Crystal, Symmetry, Case, Theory, Remark, Computed band gap [eV], measured
Na7CaSi8O7N9, "P1, triclinic", -, QSGW, -, 6.8, -
AlBN2, "Cm, monoclinic", -, MN15, -, 5.8, -
Ga4SiSe7, Pc, -, HSE06 hybrid DFT, -, 2.3, -
TmSc2In3Se6, "C2/m, monoclinic", -, HSE06 hybrid DFT, 4f levels left out, 0.7, -
BaSc(BO3)2, "R-3, rhombohedral", -, r2SCAN meta-GGA, -, 0.0, -
CoPd5, "Cmmm, orthorhombic", -, r2SCAN meta-GGA, -, 0.0, -
Mg7ZnSb8F40, "P1, triclinic", -, HSE06 hybrid DFT, -, 5.5, -
K5I4Cl, Immm, -, r²SCAN+rVV10, -, 4.5, -
Cu2CdPbSe2Te2, Fmm2, at 2 GPa, r²SCAN+rVV10, -, 0.0, -
C2H7ClN4O4Se, "P-1, triclinic", -, HSE06+D3, -, 4.0, -
Na2Sn(PO4)2, "P-3, trigonal", -, r2SCAN meta-GGA, -, 4.7, -
MgLa2PbO6, "R-3, rhombohedral", -, HSE06 hybrid DFT, -, 4.3, -
Cu3AuZn4, "P4/mmm, tetragonal", -, HISS+SOC, -, 0.0, -
Sn10SSeTe8, "C2/m, monoclinic", -, DFT-LDA, -, 0.0, -
CuHf2Sb3, "P-4m2, tetragonal", -, r2SCAN meta-GGA, -, 0.0, -
RbPbSmBr6, "P-31c, trigonal", -, r²SCAN+rVV10, 4f levels left out, 4.4, -
In4SnO8, "C2/m, monoclinic", uniaxially strained by -0.8% along [001], DD-RSH-CAM, -, 4.1, -
NaFeO3, "C2/m, monoclinic", -, HSE06 hybrid DFT, -, 2.7, -
SrBiS2F, "P4/nmm, tetragonal", -, HSE06 hybrid DFT, -, 1.2, "band gap 1.07 eV (tetragonal layered, powder, optical absorption)"
Na3LiB4C4, "P-6m2, hexagonal", -, MS2, -, 0.2, -
SrWN3, "P2_1/c, monoclinic", -, DD-r²SCANH with spin-orbit coupling, -, 1.9, -
NbW2Al, "I4/mmm, tetragonal", -, HSE12s, -, 0.0, -
Li2MgHgN2, "R3m, rhombohedral", -, HSE06 hybrid DFT, -, 0.3, -
Cd3Zn2S2Se3, "R3m, rhombohedral", -, HSE06 hybrid DFT, -, 1.6, -
PaGeSe3, "Pmc2_1, orthorhombic", -, HSE06 hybrid DFT, -, 0.6, -
Pr2Ru3Ge5, "P4/mnc, tetragonal", -, DFT (PBEsol), 4f levels left out, 0.0, -
cupric selenite, "P2_1/c, monoclinic", -, HSE06 hybrid DFT, -, 3.7, CuSeO3 (phase not stated): band gap 3.9 eV
Mg2WIr5B2, "P4/mbm, tetragonal", -, r2SCAN meta-GGA, -, 0.0, -
vanadium digermanide, "I4/mmm, tetragonal", [001]–[110] shear strain: +1.8%, WC, -, 0.0, -
TaNb2Ni2Al7, "Cm, monoclinic", (100) plane strained biaxially by +2%, DFT (PBEsol), -, 0.0, -
NaCuH3, "P-1, triclinic", -, r2SCAN meta-GGA, -, 1.7, -
magnesium indium selenide, "I-42m, tetragonal", (110) plane strained biaxially by +1.6%, HISS, -, 2.3, -